Compound & Symmetry & Case & observed & Method & Remark & Result \\
\hline
rhombohedral Sc₆TaO₁₂ & R3̄ & - & - & SevenNet-l3i5 (machine-learned potential) & - & formation energy from the elements -3.30 eV/atom \\
tetragonal CaNiGeN & P4/nmm & - & - & r2SCAN+DMFT at 600 K & - & smaller of the magnetic-ion shares of the valence and conduction band edge states in DMFT, taken as 0 when no gap exists or a wide band sets it 0.00 % \\
orthorhombic ScAlN₂(010) [wurtzite (10-10)]/cubic CaO(100) junction & - & - & - & r2SCAN+rVV10 & - & work of separation per unit area 1.40 J/m2; smallest cross-interface atomic separation 2.16 angstrom; interfacial dipole 0.831 eV \\
monoclinic La₂Fe₂CSi₂ & C2/m & - & - & r2SCAN meta-GGA & - & mean bond length at the La site for 2-fold coordination 2.730 angstrom \\
hexagonal Zr₃Ti₂Mn₃ & P6/mmm & treated as non-magnetic & - & r2SCAN meta-GGA & - & volume 16.2 Å^3/atom \\
monoclinic Ba₄Pt₂Ag₅ & P2/m & - & - & r2SCAN meta-GGA & - & Ba 5p PDOS per atom integrated over occupied states 6.0; barycentre of the filled part of the Ba 5p band referenced to the Fermi energy -13.86 eV; Pt 5d PDOS per atom integrated over occupied states 9.4; barycentre of the filled part of the Pt 5d band referenced to the Fermi energy -2.57 eV; Ag 4d PDOS per atom integrated over occupied states 9.9; barycentre of the filled part of the Ag 4d band referenced to the Fermi energy -4.73 eV \\
Ca5In2P6 & Pbam & - & - & r2SCAN meta-GGA & - & avg. Bader vol. (Ca) 14.0 Å^3; avg. Bader vol. (In) 20.7 Å^3; avg. Bader vol. (P) 32.2 Å^3 \\
BaIrRhP2 & I-4m2 & - & - & r2SCAN-L & - & formation energy from the elements -0.96 eV/atom \\
monoclinic NaAgXeO₂ & P2₁/c & - & - & r2SCAN meta-GGA & - & magnetization M 0.00 μB/atom \\
monoclinic Sr₃Ag₃Sn & C2/m & - & - & r2SCAN meta-GGA & - & avg. Bader charge (Sr) 1.35 e; avg. Bader charge (Ag) -1.02 e; avg. Bader charge (Sn) -1.00 e \\
trigonal La₉In₃C₂ & P3̄m1 & (0001) facet, La₃In-terminated, with C beneath & - & r2SCAN meta-GGA & - & change in distance of the outermost La atoms from the slab midplane on relaxation 0.03 angstrom; change in distance of the outermost In atoms from the slab midplane on relaxation -0.21 angstrom \\
fluorite CaF₂(111)/tetragonal Bi₂O₂Se(101) junction & - & - & - & r2SCAN+rVV10 & - & work of separation per unit area 0.249 J/m2; smallest cross-interface atomic separation 2.71 angstrom; interfacial dipole -0.120 eV \\
D024 TiPt₃ & P6₃/mmc & - & - & r2SCAN meta-GGA & - & formation energy from the elements -0.92 eV/atom \\
rhombohedral Ga₄BP₅ & R3m & - & - & vdW-DF2 & - & formation energy from the elements -0.26 eV/atom \\
cubic LaIr₄In & F4̄3m & - & - & r2SCAN meta-GGA & - & DOS at EF with SOC 0.98 per eV per atom \\
triclinic Ba₄TiN₄ & P1̄ & H at an interstitial site & - & DD-RSH-CAM & further charges may be stable & trap level Et − Ev (+/-) 1.33 eV; trap depth Ec − Et (+/-) 0.59 eV \\
hexagonal RbLuTe₂ & P6₃/mmc & - & - & HSE06 hybrid DFT & - & calculated band gap 2.05 eV \\
hexagonal ScPdGe & P6̄2m & - & band gap = 0 eV (a metal, no gap) & r2SCAN meta-GGA & - & calculated band gap 0.00 eV \\
triclinic NiTe₄O₁₂ & P1 & - & - & r2SCAN+U & - & elastic stiffness C44 49.7 GPa; elastic stiffness C55 55.4 GPa; elastic stiffness C66 132 GPa; elastic stiffness C14 9.9 GPa; elastic stiffness C15 7.2 GPa; elastic stiffness C16 2.3 GPa \\
monoclinic AgZnInSe₃ & Cm & Ag-on-Zn antisite & - & r2SCAN+rVV10 with HSE06 band edges & - & no. of unpaired e⁻ (charge 0) 1; no. of unpaired e⁻ (charge -1) 0.00 \\
inverse Heusler Mn₂CoSi & - & - & - & r2SCAN+DMFT at 600 K with a fixed double counting & - & smaller of the magnetic-ion shares of the valence and conduction band edge states in DMFT, taken as 0 when no gap exists or a wide band sets it 0.00 % \\
orthorhombic Ta₅WRu₆ & Immm & - & - & r2SCAN meta-GGA & - & formation energy from the elements -0.37 eV/atom \\
rhombohedral Sc₈N₅ & R3̄m & - & - & r2SCAN meta-GGA & metallic, and in good metals electrons carry most of the heat & electronic thermal conductivity from the Wiedemann–Franz law at 300 K 21 W/m-K; ratio of bulk to shear moduli (K/G) 1.77; vl 7.56 km/s; shear-wave speed cs 4.29 km/s; Debye sound velocity vD 4.77 km/s; T_Debye 582 K; minimum lattice contribution to the thermal conductivity 1.5 W/m-K \\
monoclinic KNdW₂O₈ & C2/m & - & - & r2SCAN meta-GGA & - & G-modulus 43.6 GPa; tensile modulus 114 GPa; lateral contraction ratio ν 0.31; mass per unit volume 6.73 g/cm³; bulk modulus (K) 98.3 GPa; universal elastic anisotropy index 0.48 \\